According to r²SCAN, tetragonal Bi2PrO4Br (P4/mmm, no. 123) (at T = 300 K) has a lattice thermal conductivity along the a axis of 8.0 W/(m·K), a lattice thermal conductivity along the b axis of 8.0 W/(m·K) and a lattice thermal conductivity κl in the c direction of 1.2 W/(m·K).
At the r2SCAN+rVV10 with HSE06 band edges level, Fm-3m ZrO2(111) on P63/mmc WS2(0001) shows a valence band step from WS2 to ZrO2 of -2.23 eV and a conduction band step from WS2 to ZrO2 of 1.26 eV.
At the r²SCAN level, orthorhombic NiY2Ge6 (Cmmm, no. 65) shows an average volume per atom of 19.2 A^3/atom.
At the PET-OMat-S (machine-learned potential) level, tetragonal SnZrHf (I4mm, no. 107) shows a Hill-averaged shear modulus GH of 40.73 GPa, an aggregate Young's modulus Y (VRH) of 108.1 GPa, a C11 of 131.3 GPa, a C12 of 116.8 GPa, a C13 of 70.08 GPa and a C33 of 163.6 GPa.
According to r²SCAN, cubic IrPS (P2_13, no. 198) (at T = 600 K) has a median mean free path Λ of thermal energy carriers of 110 nm, a median vg (heat carriers) of 3.4 km s⁻¹ and a thermal-conductivity-weighted median phonon lifetime of 29 ps.
According to r2SCAN+rVV10, Li2UTe3 (C2/m) has an average volume per atom of 28.1 A^3/atom.
According to r²SCAN, garnet-type Sc2Ca3Ge3O12 has a ΔEf of -2.93 eV per atom.
At the r2SCAN+rVV10 level, tetragonal SnCaK2Se4 (I-42m, no. 121) shows a zz component of the K electric-field-gradient tensor in its principal axis system of -1.66 ×10²¹ V/m², an asymmetry parameter η of the K EFG tensor of 0.64, a modulus of the potassium nuclear quadrupole coupling e²Qq/h of 2.41 MHz, a highest pure quadrupole resonance frequency of potassium of 1.29 MHz, a zz component of the Ca electric-field-gradient tensor in its principal axis system of -2.70 ×10²¹ V/m² and an asymmetry parameter η of the Ca EFG tensor of 0.00.
According to optB88-vdW, monoclinic Hg3Bi2S2Cl8 (C2/m, no. 12) has a cell length a of 13.132 Å, a unit cell dimension b of 7.468 Å, a cell length c of 9.363 Å and an interaxial angle β of 117.27 °. Experimentally, it has a = 12.938, b = 7.383, c = 9.261 Å (on the paper's own axes).
At the PBEsol level, cubic AlN (Fm-3m, no. 225) (under biaxial strain of -1% in the (110) plane) shows a wavenumber of the lowest-lying optical phonon at the Brillouin zone centre (negative if imaginary) of 476.1 cm^-1, a mean clamped-ion dielectric constant of 5.100, an average κL at room temperature of 91.81 W/(m·K), an isotopically pure lattice thermal conductivity κ_pure at room temperature, averaged over x, y and z of 91.90 W/(m·K) and a zero-frequency electronic refractive index (directional average) of 2.258. When unstrained AlN (P63mc) is measured, the electronic permittivity is 4.6. When unstrained AlN (phase not stated) is measured, the refractive index is 2.2 (visible light). When unstrained AlN (wurtzite, P63mc) is measured, the thermal conductivity is 2.5 W/(cm K) (single crystal, 300 K).
At the r2SCAN+U level, hexagonal Cr9Ga3BaO19 (P6_3mc, no. 186) shows a mean Bader basin volume V_Bader of Ba of 21.1 Å3, a mean Bader basin volume V_Bader of Ga of 8.6 Å3, a mean Bader basin volume V_Bader of Cr of 7.6 Å3 and a mean Bader basin volume V_Bader of O of 11.6 Å3.
At the r²SCAN level, tetragonal EuSrH2Br2 (P4mm, no. 99) shows a magnetic moment per atom of 1.17 μB/atom.
At the HSE06 + SOC level, hole carriers in monoclinic MoHgO4 (C2/c, no. 15) shows a Seebeck coefficient (1e+18 cm⁻³ doping, 600 K) of 711 μV/K, a Seebeck coefficient (1e+19 cm⁻³ doping, 600 K) of 513 μV/K, a Seebeck coefficient (1e+20 cm⁻³ doping, 600 K) of 317 μV/K and a Seebeck coefficient (1e+21 cm⁻³ doping, 600 K) of 141 μV/K.
At the r2SCAN+rVV10 level, the (110) surface of antiperovskite Ca3SbN shows a surface energy of 1.14 J m⁻².
According to PBEsol, tetragonal Cr7Mo (I4/mmm, no. 139) (under biaxial strain of -2% in the (001) plane) has an average DOS within approximately ±0.2 eV of the Fermi level of 0.721 states/eV per atom, an E_strained − E_unstrained of 17.36 meV atom⁻¹ and a half-trace of the in-plane stress tensor (compression negative) of -11.97 GPa.
According to EAM (force field), Ti4PtCu (P4/mmm) has a wavenumber of the lowest-lying optical phonon at the Brillouin zone centre (negative if imaginary) of 90.36 cm^-1.
At the r2SCAN shifted to the HSE06 gap level, orthorhombic SnZnP14 (Pnma, no. 62) shows a long-wavelength refractive index of 3.16, an optical permittivity ε_opt of 9.98, a real refractive index (589 nm) of 3.70, a birefringence in the long-wavelength limit of 0.313, a double refraction for 589 nm light of 0.498 and an optical absorption edge at 1 μm⁻¹ (direct transitions only) of 2.10 eV.
According to r²SCAN, monoclinic TaFeLaBaO6 (Cm, no. 8) (using the BaLaFeBiO6 cell parameters) has an average nearest-neighbor distance ⟨dNN⟩ of 2.133 Å and a mean distance between the tantalum site and the 6 closest atoms of 2.020 Å.
According to r²SCAN, tetragonal Pt4Rh5 (I4/mmm, no. 139) has a NN Rh–Pt separation of 2.69 Å and a Rh–Rh nearest-neighbor distance of 2.69 Å.
At the r²SCAN level, rhombohedral RhCsS2 (R3m, no. 160) shows an average volume per atom of 22.5 A^3/atom.
According to r²SCAN, orthorhombic Mn4WV3 (Pmmm, no. 47) has a ΔEf of -0.09 eV per atom.
At the r2SCAN with HSE06 band edges level, a H(i) center in hexagonal SnCuTb3S7 (P6_3, no. 173) (at the defect's most favorable μ limit) shows a formation energy in the +1 charge state with the Fermi level at the valence band maximum of 0.30 eV and a formation energy in the -1 charge state with the Fermi level at the valence band maximum of 4.03 eV.
At the r2SCAN with HSE06 band edges level, a Zr(Sm) center in rhombohedral SmOF (remark: 4f levels left out) shows an E(0/+) - E_VBM of 5.31 eV, a donor ionization energy (0/+) of 0.93 eV, an acceptor ionization energy (-/0) of 5.50 eV and an E_CBM - E(-/0) of 0.74 eV.
According to r²SCAN, hexagonal ZnHf4C3 (P6_3/mmc, no. 194) has a density of states at the Fermi level of 0.20 per eV per atom.